Calculated properties

Calculations on CdAs2O6 (P-31m) with hybrid DFT (HSE06) yield a theoretical band gap of 3.80 eV. With PBEsol+SOC, we obtain for a (001) film of ScAu2 (about 13 Å thick, with Li for the outermost Au) a theoretical band gap of 0.00 eV. In the lab, PbSnS2 (Pnma) shows an optical gap of 1.05 eV. With hybrid DFT (HSE06), we obtain for PbSnS2 (P21/m) a theoretical band gap of 1.21 eV. In the lab, WMoS2Se2 (alloy, P63/mmc) shows an optical gap of 1.74 eV (nanostructure, UV-Vis absorbance). Calculations on WMoS2Se2 (Pm) with HSEsol yield a theoretical band gap of 1.27 eV. When unstrained InP (zincblende, F-43m) is measured, the band gap is 1.34 eV (300 K, direct). Calculations on zinc-blende indium phosphide (#216) (-1.5% uniaxial deformation along [001]) with PBE0@PBE yield a theoretical band gap of 1.94 eV. With DFT (r2SCAN), we obtain for tetragonal Hf2Si2SeS (#99) a theoretical band gap of 0.00 eV. Calculations on orthorhombic Sr3Pt (#63) with DFT (r2SCAN) yield a theoretical band gap of 0.00 eV. With GW (G0W0@r2SCAN), we obtain for tetragonal Ba2LuNbO6 (#87) a theoretical band gap of 4.92 eV. As measured, unstrained MgCNi3 (Pm-3m) has a band gap of 0 eV (a metal, no gap). With revPBE, we obtain for MgCNi3 (Pm-3m) (-1.2% biaxial strain in the (001) plane) a theoretical band gap of 0.00 eV. With r2SCAN+rVV10, we obtain for tetragonal NaMn2AsTe (#99) a theoretical band gap of 0.75 eV. With DFT (PBEsol), we obtain for rhombohedral InBPSb (#160) (ε_biax = -1.5% in the (0001) plane) a theoretical band gap of 0.22 eV. Calculations on triclinic TiTcS2Br2 (#2) with hybrid DFT (HSE06) yield a theoretical band gap of 1.35 eV. In experiments on Ga0.25Al0.75As (alloy, F-43m), the band gap is 2.0 eV (300 K, indirect, Schottky barrier photoresponse). With DFT (PBEsol), we obtain for GaAl3As4 (P-4m2) a theoretical band gap of 1.33 eV. Calculations on rhombohedral LiMg2Ga2 (#166) with DFT (PBEsol) yield a theoretical band gap of 0.00 eV. With DFT (PBEsol), we obtain for tetragonal TiVGe2 (#123) a theoretical band gap of 0.00 eV. With hybrid DFT (HSE06), we obtain for cubic Pb2PoSe (#227) a theoretical band gap of 0.60 eV.